r2SCAN gives C on P's site next to Zn on In's site in zinc-blende InP (F-43m) (remark: C_P–Zn_In(+2) can rearrange into a lower defect; the host may rearrange around C_P–Zn_In(+2)) a metastable transition level above valence band (+2/+1) of -0.13 eV.
r2SCAN gives Y₃Ru (Pnma, orthorhombic) an electron phonon coupling lambda of 0.37, a three lowest branches share of lambda of 17 %, a superconducting temperature of 0.11 K, a superconducting temperature anisotropic of 0.10 K, a superconducting temperature by McMillan's formula of 0.12 K and a superconducting temperature by Allen and Dynes formula of 0.12 K.
r2SCAN+U+rVV10 gives Au₂VBr₆ (C2/c, monoclinic) a spin polarisation of current of 44 %.
r2SCAN+rVV10 predicts that Fe₂SeS (P4mm, tetragonal) has a mean on site force constant (Fe) of 151 N/m, a mean on site force constant (Se) of 139 N/m and a mean on site force constant (S) of 144 N/m.
r2SCAN predicts that TaRh3Ge3 (Cmcm) has a net moment of 0.00 μB/atom.
HSE06 + spin-orbit coupling predicts that the Hg₀.₁₈₇₅Cd₀.₈₁₂₅S–MgS₀.₂₅Se₀.₇₅ heterointerface (substrate: InP(001)) has an electron barrier from the first layer into the second of 1.477 eV, a hole barrier from the first layer into the second of 0.419 eV, a calculated first layer's gap of 1.727 eV and a calculated second layer's gap of 3.623 eV.
PBEsol predicts that the (001) surface of PdGa (P213) (12.2 Å film) has a surface energy of 1.30 J/m2.
r2SCAN gives Sr₃MoO₆ (R-3, rhombohedral) an electrons per atom (filled shells, Mo 4d) of 3.3, a band centre from the valence band top (filled shells, Mo 4d) of -3.68 eV, an electrons per atom (filled shells, O 2p) of 5.1 and a band centre from the valence band top (filled shells, O 2p) of -1.56 eV.
PBEsol predicts that HfFe₂B₂ (I4/mmm, tetragonal) has a density of states within about 0.4 eV of the Fermi level of 0.627 states/eV per atom, a largest spin moment on one atom of 1.397 μB, a magnetocrystalline anisotropy (positive for an easy axis) of 0.081 meV/atom, a magnetocrystalline anisotropy per volume (positive for an easy axis) of 1.291 MJ/m³ and an orbital moment of the most magnetic element of 0.034 μB.
revPBE gives GdAlO3 perovskite (Pnma) a lattice constant a of 5.413 Å, a lattice constant b of 7.557 Å and a lattice constant c of 5.310 Å. Experiment gives GdAlO3 (Pnma) a = 5.305, b = 7.449, c = 5.254 Å (295 K, diffraction, on the paper's own axes).
LDA gives CdAl₄Sb₄Se (R3m, rhombohedral) (under uniaxial strain of +2.4% in the [11-20] direction, other dimensions fixed) a hole mass (harmonic mean over directions) of 0.167 m_e.
r2SCAN gives Pt₂Au₃ (R-3m, rhombohedral) an interband ε2 (0.5 eV) of 117, an interband ε2 (0.75 eV) of 78, an interband ε2 (1 eV) of 41, an interband ε2 (1.25 eV) of 28, an interband ε2 (1.5 eV) of 20 and an interband ε2 (2 eV) of 15.